Calculated properties

PBEsol gives MoMn2B4 (space group Immm) a volume of 8 Å³/atom. r²SCAN predicts that F7ScSn (space group No. 14) has a volume of 13 Å³/atom. r2SCANh gives dimagnesium titanate (space group No. 91) a volume of 11 Å³/atom. r2SCAN+rVV10 gives GeTi4S7Se3 (space group P3m1) a volume of 20 Å³/atom. EAM (force field) predicts that AgCu3Ni (space group No. 160) has a volume of 13 Å³/atom. r2SCAN+rVV10 gives Y8Te4SeS3 (space group R-3m) a volume of 25 Å³/atom. HSEsol gives Al4Ni7Sn (space group No. 164) a volume of 12 Å³/atom. As measured, V2O5 (Pmmn) has a volume of 12.65 Å³/atom (diffraction). r2SCAN+D4 gives divanadium pentoxide (space group No. 87) a volume of 14 Å³/atom. PBEsol predicts that SeTe3Ti (space group No. 40) has a volume of 26 Å³/atom. Experiment gives Bi2MnTe4 (R-3m) a volume of 31.69 Å³/atom (diffraction). HSE06 gives Bi2MnTe4 (space group R-3m) a volume of 33 Å³/atom. r²SCAN predicts that CaScTaIr2 (space group I-4m2) has a volume of 21 Å³/atom. PET-OMat-S (machine-learned potential) predicts that FeIr4Si2 (space group R-3m) has a volume of 14 Å³/atom. r2SCAN+rVV10 predicts that SiSb2 (space group Pbam) has a volume of 29 Å³/atom. PET-MAD-S 1.6 (machine-learned potential) gives In5N2Sb3 (space group Cm) a volume of 25 Å³/atom. PBEsol predicts that Ba2GeSiSr2 (space group No. 115) has a volume of 39 Å³/atom. As measured, PbSiO3 (P2/c) has a volume of 14.79 Å³/atom (diffraction). PBEsol gives lead(II) metasilicate (space group No. 221) a volume of 10 Å³/atom. SevenNet-l3i5 (machine-learned potential) gives In2Ir3MgRu3Sn3 (space group No. 44) a volume of 17 Å³/atom. r²SCAN predicts that In2O5Ru (space group No. 62) has a volume of 12 Å³/atom. N12 gives CuNiO2 (space group No. 12) ((001) in-plane biaxial strain of +1%) a volume of 9 Å³/atom. In experiments on Ba3SnO (Pm-3m), the volume is 32.34 Å³/atom (diffraction). HSEsol gives Ba3SnO (space group P63/mmc) a volume of 32 Å³/atom. r²SCAN predicts that a random alloy of Zn0.938Ni0.062O (space group P63mc) has a volume of 12 Å³/atom. r²SCAN gives SrLaPt (space group P4/mmm) a volume of 36 Å³/atom. PET-MAD-S 1.6 (machine-learned potential) predicts that Al3As7Ga4 (space group No. 146) (at 6 gigapascals) has a volume of 21 Å³/atom. r²SCAN gives Cd2O4Rb2Sr (space group No. 12) a volume of 20 Å³/atom.